Task: estimate the r2SCAN meta-GGA result for tetragonal Zn5Pd4Rh (P4/mmm).
Answer: lattice parameter a 3.053 Å, cell length c 14.84 Å, crystallographic density Dx 10.27 g/cm³, mean nearest-neighbour distance 2.606 Å, shortest center-to-vertex distance in the Rh coordination polyhedron 2.584 Å and d_max from Rh to its first coordination shell 2.584 Å

Q: What does r2SCAN meta-GGA give for monoclinic In2Pd4Ba3 (C2/m)?
A: The heat of formation is -0.66 eV per atom.

Q: What does r2SCAN meta-GGA give for tetragonal Ga4AgPd3La2 (P-4m2)?
A: The G is 18.8 GPa, the E is 53.0 GPa, the Poisson's ratio (μ) is 0.41, the crystallographic density Dx is 8.18 g/cm³, the incompressibility K is 102 GPa and the universal anisotropy index (5G_V/GR + KV/KR − 6) is 4.4.

Q: What does r2SCAN meta-GGA give for a tin atom occupying a thallium lattice site in hexagonal TlHf2C (P63/mmc) (1 in 8)?
A: The DOS within ~0.4 eV of EF is 0.233 states/eV per atom.

Task: estimate the r2SCAN+rVV10 with HSE06 band edges result for a silicon vacancy in tetragonal AlAgSiSe4 (I-4) (in the growth that favours it most) (remark: further charges may be stable).
Answer: defect formation energy at the valence band maximum (q = +3) 1.78 eV, defect formation energy at the valence band maximum (q = +2) 1.04 eV, defect formation energy at the valence band maximum (q = +1) 1.78 eV, defect formation energy at the valence band maximum (q = 0) 2.54 eV, defect formation energy at the valence band maximum (q = -1) 3.76 eV and defect formation energy at the valence band maximum (q = -2) 5.50 eV

Task: estimate the r2SCAN meta-GGA result for triclinic FeNa2KH6 (P-1).
Answer: E_above_hull 60 meV/atom, cohesive energy of the solid 2.33 eV per atom and crystallographic density Dx 2.05 g/cm³

Task: estimate the r2SCAN meta-GGA result for CaAl2O4 (P21/m).
Answer: root mean square displacement (RMSD) of O along the crystallographic a axis at 298 K 0.060 Å, rms displacement of O along the b axis at 298 K 0.066 Å and u_rms,∥c(O, 298 K) 0.063 Å

Q: What does r2SCAN+rVV10 with HSE06 band edges give for I-42d CuGaS2(110) on F-43m BeSe(110)?
A: The valence band step from BeSe to CuGaS2 is 0.40 eV.

Q: What does r2SCAN meta-GGA give for hexagonal IrRb3F8 (P63mc)?
A: The heat of formation is -2.39 eV per atom.

Task: estimate the r2SCAN meta-GGA result for Ca3Pd4Sb4 (Immm).
Answer: average volume of calcium atoms by Bader partitioning 13.9 Å^3, average volume of palladium atoms by Bader partitioning 21.5 Å^3 and average volume of antimony atoms by Bader partitioning 29.0 Å^3

Q: What does r2SCAN meta-GGA give for BiScO3 (R-3)?
A: The incompressibility is 117 GPa.

Task: estimate the HSE06 + SOC result for free holes in beta-potassium silanide.
Answer: maximum S²σ/τ at 300 K 13 ×10¹⁰ W/(m K² s), maximum S²σ/τ at 600 K 26 ×10¹⁰ W/(m K² s) and maximum S²σ/τ at 900 K 34 ×10¹⁰ W/(m K² s)

Q: What does r2SCAN+U give for orthorhombic Ti3LaBa2O9 (Cmmm)?
A: The electronic density of states at the Fermi level N(EF) is 0.15 per eV per atom.

Q: What does rVV10 give for an isolated sheet of rhombohedral ZrS2 (zirconium disulfide) (R-3m) (5 layers)?
A: The effective mass of electrons is 0.51 m_e.

Q: What does DFT (PBEsol) give for tetragonal ZrSc4C4 (I4/m)?
A: The mean atomic volume is 14.0 Å3/atom.

Q: What does r2SCAN meta-GGA give for tetragonal In5Y4Ca (P4/mmm)?
A: The width of the energy range where the principal components of Re ε differ in sign is 0.00 eV and the average imaginary part of the interband relative permittivity (800–2500 nm) is 33.

Q: What does r2SCAN meta-GGA give for NaCl-type tin selenide?
A: The longitudinal wave velocity of the polycrystalline aggregate is 3.995 km/s, the polycrystalline transverse sound velocity is 2.264 km/s and the Debye characteristic temperature from elastic data is 249.5 K.
Experimentally, SnSe (Pnma) has a transverse speed of sound of 1250 m/s (ultrasonic pulse echo). Experimentally, SnSe (orthorhombic Pnma) has a Debye temperature of 206 K (single crystal, calorimetric, heat capacity). Experimentally, SnSe (α, Pnma) has a longitudinal speed of sound of 2717 m/s.

Q: What does vdW-DF-cx give for the orthorhombic Co5IrSc6 (010) surface (Cmmm) (6.6 Å film)?
A: The work function Φ is 3.55 eV.

Task: estimate the r2SCAN+rVV10 shifted to the HSE06 gap result for tetragonal PH4At (P4/nmm).
Answer: ordinary-ray index of refraction at a wavelength of 589 nm 2.25 and nc(589 nm) 2.30

Task: estimate the HSE06 hybrid DFT result for an arsenic atom occupying a silicon lattice site (5-fold site) in tetragonal PdSrSi3 (I4mm) (1 in 27).
Answer: substitutional energy -0.36 eV

Q: What does r2SCAN+rVV10 give for amorphous Zr52Ta25Al23 oxide (remark: a learned potential made the glass)?
A: The dens. is 5.806 g/cm³, the E is 121.438 GPa, the average cation coordination number is 5.890, the average nearest-neighbor bond length is 2.037 Å and the formation energy is -3.383 eV per atom.

Task: estimate the r2SCAN+rVV10 result for InSbSe3 (Pnma).
Answer: Sb quadrupolar coupling magnitude 238 MHz and frequency of the uppermost Sb NQR line 71.2 MHz

Q: What does r2SCAN + SOC give for orthorhombic Pt3Fe (Pmmm)?
A: The spin magnetization is 0.85 T.
Experiment gives Pt3Fe (disordered fcc, Fm-3m) a saturation moment per atom of 1 μB (disordered by cold working, low temperature).

Q: What does vdW-DF3-opt2 give for hexagonal AuBaSi (P63/mmc)?
A: The heat of formation is -0.61 eV per atom.